First-principles data

Compound & Symmetry & Case & Method & Result & observed \\
\hline
RbCl & R3m & - & DFT (r2SCAN) & entropy S at T = 298.15 K 94.10 J/(mol K) & RbCl (Fm-3m): standard entropy 95.9 J/(mol K) (298.15 K, evaluated compilation) \\
BaSr3S4 & P4/mmm & - & PET-OMAD-S (machine-learned potential) & entropy S at T = 298.15 K 290.88 J/(mol K) & - \\
4H-silicon carbide (SiC) & P6$_3$mc & at 2.5 GPa & DFT-PBEsol & entropy S at T = 298.15 K 16.988 J/(mol K) & SiC (phase not stated) at ambient pressure: standard entropy 16.61 J/(mol K) (298.15 K) \\
D022 NbAl3 & I4/mmm & - & DFT-PBEsol & entropy S at T = 298.15 K 88.84 J/(mol K) & - \\
Cd2SrO3 & P-3m1 & - & DFT-PBEsol & entropy S at T = 298.15 K 169.20 J/(mol K) & - \\
rhombohedral MgPbSSe & R3m & - & DFT-PBEsol & entropy S at T = 298.15 K 154.48 J/(mol K) & - \\
hexagonal cobalt(II) telluride (CoTe) & P6$_3$/mmc & - & DFT-PBEsol & entropy S at T = 298.15 K 71.18 J/(mol K) & - \\
tetragonal ZrSnTe & P4/nmm & - & DFT-PBEsol & entropy S at T = 298.15 K 111.93 J/(mol K) & - \\
rhombohedral CdAlSbTe & R3m & - & PET-OMAD-S (machine-learned potential) & entropy S at T = 298.15 K 157.88 J/(mol K) & - \\
SrTl2P2 & P63/mmc & - & DFT (r2SCAN) & entropy S at T = 298.15 K 201.35 J/(mol K) & - \\
D022 titanium trialuminide (TiAl3) & I4/mmm & - & DFT (r2SCAN) & entropy S at T = 298.15 K 87.00 J/(mol K) & standard entropy 94.6 J/(mol K) (γ, 298 K) \\
O3-NaScO2 & R-3m & - & DFT-PBEsol & entropy S at T = 298.15 K 73.04 J/(mol K) & - \\
tetragonal calcium thioaluminate (CaAl2S4) & I422 & - & DFT (r2SCAN) & entropy S at T = 298.15 K 182.14 J/(mol K) & - \\
hcp Fe & P63/mmc & - & DFT (LDA) & entropy S at T = 298.15 K 22.24 J/(mol K) & Fe (Im-3m): standard entropy 27.3 J/(mol K) (298.15 K, evaluated compilation) \\
rhombohedral CaPbTe$_2$ & R$\bar{3}$m & - & DFT (r2SCAN) & entropy S at T = 298.15 K 191.08 J/(mol K) & - \\
trigonal PtCuSb$_2$ & P$\bar{3}$m1 & - & DFT-PBEsol & entropy S at T = 298.15 K 167.84 J/(mol K) & - \\
hexagonal hafnium nitride (HfN) & P6$_3$/mmc & - & PET-OMAD-S (machine-learned potential) & entropy S at T = 298.15 K 43.26 J/(mol K) & HfN (cubic, Fm-3m): standard entropy 45.2 J/(mol K) (298 K) \\
Y2VPO8 & I-4m2 & - & DFT-PBEsol & entropy S at T = 298.15 K 210.8 J/(mol K); directionally averaged long-wavelength refractive index 1.961; refractive index difference n$_e$ − n$_o$ 0.179 & - \\
CaAgSb & P63mc & - & DFT-PBEsol & entropy S at T = 298.15 K 123.48 J/(mol K) & - \\
Sr3SeTe2 & P-3m1 & - & PET-OMAD-S (machine-learned potential) & entropy S at T = 298.15 K 267.00 J/(mol K) & - \\
Mg3BN3 & P4/mmm & - & DFT (r2SCAN) & entropy S at T = 298.15 K 104.09 J/(mol K) & - \\
Ti2S & P-3m1 & - & DFT-PBEsol & entropy S at T = 298.15 K 71.73 J/(mol K) & - \\
rhombohedral yttrium scandate (YScO3) & R3c & - & DFT-PBEsol & entropy S at T = 298.15 K 93.85 J/(mol K) & - \\
tetragonal zircon bismuth vanadate (BiVO4) & I4$_1$/amd & - & PET-OMAD-S (machine-learned potential) & entropy S at T = 298.15 K 145.92 J/(mol K) & - \\